First-principles data

BeCdZnTe3 [P3m1]; PBEsol (remark: doubtful); orientationally averaged electronic relative permittivity ε_r,∞: 8.556; isotropic average of the lattice thermal conductivity tensor at room temperature: 5.880 W/(m·K); κ_ph(300 K) perpendicular to the c axis: 6.689 W/(m·K); lattice thermal conductivity κ_L along c at room temperature: 4.263 W/(m·K); mean phonon thermal conductivity κ_ph at room temperature, excluding phonon-isotope scattering: 6.075 W/(m·K); static refractive index n(0) averaged over directions: 2.925
Al₂PSb [P3m1, trigonal], -4.5% biaxial strain in the (0001) plane, other dimensions held; HSE06; calculated direct band gap: 1.087 eV
Cd₂Mn₃O₈ (cadmium manganese oxide) [C2/m, monoclinic]; r2SCAN+rVV10; calculated density: 5.96 g/cm3; decomposition energy (negative if stable): -33 meV atom⁻¹; cohesion energy: 4.66 eV/atom
Cs₂SeI₆ [Fm-3m, cubic]; HSE06; calculated VBM–CBM gap: 1.36 eV
hexagonal close-packed Y, +1% biaxial strain in the (0001) plane; MEAM (force field); lowest zone-center optical phonon frequency (negative if imaginary): 98.80 cm⁻¹
IrIn₆Si₂O₈ [Fm-3m, cubic]; PBE (remark: doubtful); N(E) within ~0.4 eV of E_F: 0.140 states/eV per atom
schafarzikite-type MnSb₂O₄; r2SCAN; calculated density: 5.27 g/cm3; decomposition energy (negative if stable): 9 meV atom⁻¹; cohesion energy: 4.39 eV/atom; vs experimental value: density 5.31 g/cm³ (Pb3O4 type, X-ray density)
IrO₂ (iridium oxide) [P4₂/mnm, tetragonal], at 9 GPa; PBEsol; average volume per atom: 10.3 Å^3/atom; vs experimental value: IrO2 (P42/mnm) at ambient pressure: volume 10.68 Å³/atom (diffraction)
MgZnO₂ (magnesium zinc oxide) [P4/mmm, tetragonal], +4.5% shear strain between [001] and [100]; HSE06@PBE; calculated direct band gap: 4.400 eV; vs experimental value: MgZnO2 (alloy, P63mc): band gap 4.5 eV (film)
CsO₃Cl [R3m, rhombohedral], on the lattice of RbO3Cl; r2SCAN; hole effective mass (harmonic mean over directions): 1.887 m_0
TlCu2S2 [I4/mmm]; r2SCAN+rVV10; width of the transparency window above the lowest plasmon: 0.57 eV; width of the photon-energy range with indefinite permittivity: 0.15 eV; CIE 1976 a,b chroma: 12; L* colour parameter: 63; a* value: -9; CIELAB b*: 8
Ta₃Os₃SiB₂ [P-62m, hexagonal]; r2SCAN; calculated density: 16.35 g/cm3; cohesion energy: 7.81 eV/atom; density of states at the Fermi level: 0.416 per eV per atom